Calculated properties

CsCrSe2O6 (space group P6_3mc) by PBE+U => highest spin moment of any atom 2.940 Bohr magnetons
BaMnSb2 (space group I4/mmm), +1.5% uniaxial strain along [110], other dimensions held by HSE06 => highest spin moment of any atom 4.349 Bohr magnetons [experiment: BaMnSb2 (I4/mmm): ordered moment = 3.95 μB (for Mn, at 4 K, by neutron diffraction, on a single crystal)]